DFT results

- orthorhombic Sr6Fe2O9 (Cmmm, no. 65): r²SCAN+U theoretical density 5.08 g/cm^3
- orthorhombic ordered Sn0.5Ge0.5Se (Pmc2_1, no. 26), ultrathin sheet, 1 ML: rev-vdW-DF2 cleavage energy Ecl 0.50 J/m^2
- cubic CsNbBr6 (F-43m, no. 216): r²SCAN+rVV10 G 5 GPa, tensile modulus 13 GPa
- Mg4Ru7As6 (Im-3m): GGA-PBE theoretical density 7.79 g/cm^3, atomisation energy per atom 4.53 eV/atom, density of states at the Fermi level 0.85 per eV per atom
- cubic TiRu3B (Pm-3m, no. 221): r²SCAN formation energy from the elements -0.34 eV/atom
- orthorhombic CsLiHfTe3 (Cmcm, no. 63): r²SCAN magnetization M 0.00 Bohr magnetons per atom
- monoclinic AlMoO4 (C2/m, no. 12): r²SCAN, of the electrons alone optical anisotropy Δn 0.679, RI 2.456
- La3TlC (Pm-3m): r²SCANh cell volume per atom 29.0 Å³/atom
- ReSTe (F-43m): GGA-PBEsol cell volume per atom 21.0 Å³/atom; vs experiment: volume = 21.19 Å³/atom (diffraction)
- cubic perovskite KMgCl3: GGA-PBE cell volume per atom 25.2 Å³/atom
- hexagonal TaMoN2 (P-6m2, no. 187): PET-OMat-S (machine-learned potential) Hill shear modulus 184.0 GPa, modulus of elasticity (Hill average) 470.4 GPa, elastic stiffness coefficient c11 601.5 GPa, elastic stiffness coefficient c12 211.6 GPa, elastic stiffness coefficient c13 221.9 GPa, elastic stiffness coefficient c33 673.1 GPa
- tetragonal HfO2 (100) (P4_2/nmc, no. 137), 14.4-Å-thick slab: GGA-PBE surface electron affinity χ 1.97 eV; vs experiment: HfO2 (phase not stated): surface electron affinity = 2.5 eV
- Ba2ZnWO6 (Fm-3m): GGA-PBEsol lowest zone-center optical phonon frequency (negative if imaginary) 102.1 cm-1, lattice thermal conductivity at 300 K, averaged over x, y and z 4.019 W/(m·K), κl,avg (300 K, no isotope scattering) 4.041 W/(m·K)
- tetragonal RaBiO2Br (I4_1/amd, no. 141): r²SCAN+rVV10 formation energy from the elements -2.12 eV/atom
- orthorhombic KThSe4 (Cmmm, no. 65): r²SCAN+rVV10, for the best-conducting or the mean polarisation photon energy for an interband contribution of 1 to the imaginary permittivity (light polarized along the best-conducting direction or polarization-averaged) 1.65 eV, first plasmon energy Ep (best-conducting or mean polarisation) 13.71 eV
- trigonal Al3NP2 (P3m1, no. 156), (11-20) plane strained biaxially by +1.6%: GGA-PBEsol cell volume per atom 17.2 Å³/atom